DFT results

crystal & space group & case & experiment & method & remark & result \\
\hline
Cd2Zn3S2Se3 & #44 & uniaxial strain ∥ [010]: -2.25% & - & v2-sregTM & - & calculated energy band gap 1.31 eV \\
Zn4MnTe5 & #8 & (30-2)-oriented surface, Zn4MnTe5 termination above Zn4MnTe5 & - & r²SCAN+rVV10 & - & γ_avg 0.46 J m⁻²; average isotropic surface stress (positive = tensile) 0.3 N/m \\
CoB & #62 & - & volume = 7.86 Å³/atom (diffraction) & a learned potential, at 300 K with vibrations, on a structure that the potential relaxed and DFT didn't & - & V(300 K) from an ML potential including phonons 7.74 Å^3/atom \\
KCdBiCl6 & #149 & - & - & PBEsol & doubtful & reciprocal of the direction-averaged inverse hole effective mass 5.833 m_0 \\
La3Zn4In4 & Immm & - & - & r2SCAN & - & D(E_F) 0.48 per eV per atom \\
anticotunnite Mg2Si & - & - & - & r²SCAN with spin–orbit coupling & The undoped crystal's own electrons and holes change the coefficient by 10 μV/K or more up to 10²¹ per cm³ at 300 K, up to 10²¹ at 600 K and up to 10²¹ at 900 K, and the second set's often at heavier doping and lower temperature too. Those values hang on the overlap, and on giving electrons and holes the same relaxation time. r2SCAN can close a real gap & intrinsic S_aa(300 K) -3 μV/K; intrinsic S_aa(600 K) -6 μV/K; intrinsic S_aa(900 K) -7 μV/K; thermopower S (undoped, b direction, 300 K) 20 μV/K; thermopower S (undoped, b direction, 600 K) 33 μV/K; thermopower S (undoped, b direction, 900 K) 38 μV/K \\
W2TiSiC4 & #156 & +2% (0001) biaxial strain & - & PET-MAD-S 1.6 (machine-learned potential) & - & min. optical phonon freq. at Γ (imag. as negative) 73.12 cm^-1 \\
Zn2MnTa2O8 & #15 & (010)-oriented surface, 4 O termination above 2 O & - & r²SCAN+U & - & calculated energy gap at the surface 2.61 eV \\